Computed values

Calculations on C₅H₅F₃GaN [P2₁/c, No. 14] with HSE06+D3(BJ) yield a mean atomic volume of 10.9 Å³/atom.
Calculations on Pt₄Cu₃Ga₂ [C2/m, No. 12] with r2SCAN meta-GGA yield a bare plasma frequency ω_pl of 5.83 eV, a √⟨v_F²⟩ of 8.61 ×10⁵ m/s, an interconnect figure of merit ρλ of 12.9 ×10⁻¹⁶ Ω m², a minimum plasma frequency of 4.12 eV, a highest plasma frequency ω_p in any direction of 6.84 eV and a resistivity × MFP along the best axis of 9.77 ×10⁻¹⁶ Ω m².
Calculations on holes in K3As [P63/mmc] with HSE06 with spin–orbit coupling (remark: The holes are so heavy that they may hop rather than move in bands, which the calculation assumes) yield a Seebeck coefficient α for a doping density of 1e+18/cm³ at 600 K of 223 μV K⁻¹, a Seebeck coefficient α for a doping density of 1e+19/cm³ at 600 K of 650 μV K⁻¹, a Seebeck coefficient α for a doping density of 1e+20/cm³ at 600 K of 462 μV K⁻¹ and a Seebeck coefficient α for a doping density of 1e+21/cm³ at 600 K of 262 μV K⁻¹.
Calculations on CdBeSe2 [I-42d] with r2SCAN meta-GGA yield a splitting of the top two valence bands of 0.03 eV.
With r2SCAN meta-GGA, we obtain for La₂PdGa₇ [P4mm, No. 99] a σ_abs/V for a small spherical nanoparticle in water at λ = 400–700 nm of 12 μm²/μm³ and a σ_abs/V for a small spherical nanoparticle in water at λ = 700–1350 nm of 4.1 μm²/μm³.
With r2SCAN meta-GGA, we obtain for Ce4Co2Sn5 [C2/m] a largest magnetic moment from the spin density integrated over an atomic sphere of 1.44 μ_B.
With r2SCAN meta-GGA, we obtain for ZnCrN₂ [Pna2₁, No. 33] (300 K) an ω at 50% κ_ph accumulation (100 nm grains) of 92 cm^-1 and an ω at 90% κ_ph accumulation (100 nm grains) of 218 cm^-1.
With r2SCAN meta-GGA, we obtain for Rh₂ZrIn [I4/mmm, No. 139] a reflectivity at 450 nm of 48 %, a reflectivity at 550 nm of 48 %, a reflectivity at 633 nm of 47 % and a reflectivity at 650 nm of 47 %.
Calculations on Li₃Pm₂DyS₆ [C2/m, No. 12] with r2SCAN meta-GGA (remark: 4f levels left out) yield an E_hull of 5 meV atom⁻¹ and a ρ_calc of 4.31 g/cm³.
With r2SCAN meta-GGA, we obtain for PdRhVS₄ [Imma, No. 74] an avg. Bader vol. (Pd) of 19.4 Å3, an avg. Bader vol. (Rh) of 14.1 Å3, an avg. Bader vol. (V) of 9.3 Å3 and an avg. Bader vol. (S) of 19.9 Å3.
Calculations on Ce₂UN₄ [Pbam, No. 55] with r2SCAN meta-GGA yield a U 5f orbital occupancy per atom of 2.6, a barycentre of the filled part of the U 5f band referenced to the Fermi energy of -2.36 eV, a N 2p orbital occupancy per atom of 3.8 and a barycentre of the filled part of the N 2p band referenced to the Fermi energy of -3.27 eV.
With r2SCAN meta-GGA, we obtain for Eu₂BiInO₇ [Imma, No. 74] an E_hull of 0.0 meV atom⁻¹, a cohesive energy E_c of 4.85 eV atom⁻¹, a ρ_calc of 8.04 g/cm³ and a DFT+SOC formation energy of -2.190 eV atom⁻¹.
Calculations on USn4Se7 [Cm] with r2SCAN+rVV10 yield a D(E_F) of 0.31 per eV per atom.
Measurements on HoVO4 (I41/amd) find a C33 of 310.5 GPa, a C44 of 48.5 GPa and a C66 of 16.1 GPa. With B3LYP, we obtain for zircon-type HoVO₄ a c33 of 316 GPa, a c44 of 49.9 GPa and a c66 of 21.7 GPa.
With r2SCAN meta-GGA, we obtain for Y₃Zn₂Si₃ [Cmcm, No. 63] a wavelength of the dip in reflectivity of 620 nm and a reflectance at the dip of 43 %.
In experiments on CuSCN (Pbca), the volume is 16.53 Å³/atom (diffraction). With r2SCAN meta-GGA, we obtain for alpha-CuSCN a mean atomic volume of 16.2 Å³/atom.
With r2SCAN+rVV10, we obtain for Cs2KTl3Cl6 [C2/m] a splitting of the top two valence bands of 0.01 eV.
Calculations on NdMg₁₂ [I4/mmm, No. 139] with r2SCAN meta-GGA yield a frequency of the highest phonon mode of 356 cm^-1, an average phonon frequency of 178 cm^-1, a θ_D (from mean phonon frequency) of 342 K, a max. phononic bandgap width of 0 cm^-1, a zero-point energy of 33.1 meV atom⁻¹ and a specific heat c_v at 298 K of 0.694 J/g·K.
With r2SCAN meta-GGA, we obtain for Zr3Te [P21/m] a zirconium 4d density of states at the Fermi energy per eV per zirconium atom of 0.90, a tellurium 5s density of states at the Fermi energy per eV per tellurium atom of 0.017 and a tellurium 5p density of states at the Fermi energy per eV per tellurium atom of 0.081.
With r2SCAN meta-GGA, we obtain for CaPuO₄ [R-3m, No. 166] an E_hull of 0.0 meV atom⁻¹, a cohesive energy E_c of 5.76 eV atom⁻¹, a ρ_calc of 7.66 g/cm³ and a DFT+SOC formation energy of -3.055 eV atom⁻¹.
Calculations on Mo₃B₂ [P4/mbm, No. 127] with GGA-PBEsol yield a logarithmically averaged phonon energy ħω_log of 26.6 meV, a London penetration depth λ_L in the clean limit of 44 nm, an intrinsic coherence length ξ_0 of 91 nm, a Fermi-surface variation of the superconducting energy gap Δ of 26 % and an electron–phonon coupling constant times mean square phonon energy of 683 meV².
Calculations on Mg₂Sn₅ [P4/mbm, No. 127] with GGA-PBEsol (remark: without LO-TO splitting) yield a highest Γ-point phonon frequency of 205 cm^-1.
With r2SCAN+U shifted to the HSE06 gap, we obtain for Bi2ZnVO6 [Cm] a theoretical absorption onset relative to the band gap of 0.66 eV, a photon energy hν at the 10 per micron onset of direct absorption of 4.29 eV, a 589 nm absorption coefficient due to k-conserving transitions of 0.00 per μm and an ideal solar cell efficiency for a 0.5 μm thick absorber with direct absorption only of 2.8 %.
With r2SCAN with HSE06 band edges, we obtain for a Zr_Si center in ZrSi₂O₆ [C2/c, No. 15] a zero-phonon energy for electron capture at a centre of charge +1 of 5.59 eV, a relaxation energy for electron capture in charge state +1 of 2.31 eV, a ⟨ħω⟩ (e⁻ capture, initial q = +1) of 55 meV, a configuration-coordinate crossing-point barrier for electron capture by the +1 charge state of 1.16 eV, an emission maximum assuming radiative electron capture by a center of charge +1 of 3.28 eV and an emission bandwidth at 300 K for electron capture by a center of charge +1 of 0.95 eV.